crystal	space group	theory	thermal expansion coefficient along the a axis at 300 K [ppm/°C]	thermal expansion coefficient along the b axis at 300 K [ppm/°C]	axial thermal expansivity αc at 300 K [ppm/°C]	experiment
SnIn₂CdAs₄	No. 121	r2SCAN+rVV10	5.0	5.0	4.8	-
cadmoselite (cadmium selenide)	-	r2SCAN+rVV10	3.5	3.5	2.6	linear thermal expansion coefficient 4.4 10⁻⁶/K (wurtzite, in the basal plane, 300 K), linear thermal expansion coefficient 2.8 10⁻⁶/K (hexagonal, single crystal, along c)
D022 tantalum trialuminide	No. 139	DFT-r2SCAN	7.6	7.6	10.3	linear thermal expansion coefficient 11.7 10⁻⁶/K
Ti₂Ge₃Si	No. 51	DFT-r2SCAN	9.6	12.0	10.8	-
AlB2-type yttrium diboride	-	DFT-r2SCAN	6.4	6.4	7.3	linear thermal expansion coefficient 9.4 10⁻⁶/K (in the basal plane, 300 to 900 K), linear thermal expansion coefficient 8.5 10⁻⁶/K (along c, 300 to 900 K)
C40 titanium disilicide	No. 180	DFT-r2SCAN	10.1	10.1	8.4	TiSi2 (Fddd): linear thermal expansion coefficient 10.5 10⁻⁶/K (293 to 1343 K); TiSi2 (orthorhombic, Fddd): linear thermal expansion coefficient 10.4 10⁻⁶/K
In₂Ba₄Te₂S₅	No. 127	r2SCAN+rVV10	18.2	18.2	11.3	-
W2C	P-31m	DFT-r2SCAN	5.6	5.6	5.2	W2C (phase not stated): linear thermal expansion coefficient 3.84 10⁻⁶/K (273 to 1473 K), linear thermal expansion coefficient 8.1 10⁻⁶/K (along c)
TiGeSi	No. 15	DFT-r2SCAN	11.0	13.1	9.5	-
chalcopyrite cadmium tin phosphide	No. 122	r2SCAN+rVV10	5.3	5.3	3.2	-
α-vanadium pentoxide	No. 59	r2SCAN+rVV10	-0.6	-4.5	44.0	linear thermal expansion coefficient 17.2 10⁻⁶/K (303 to 902 K, X-ray powder diffraction), linear thermal expansion coefficient 35.2 10⁻⁶/K (along c, 303 to 902 K, X-ray powder diffraction)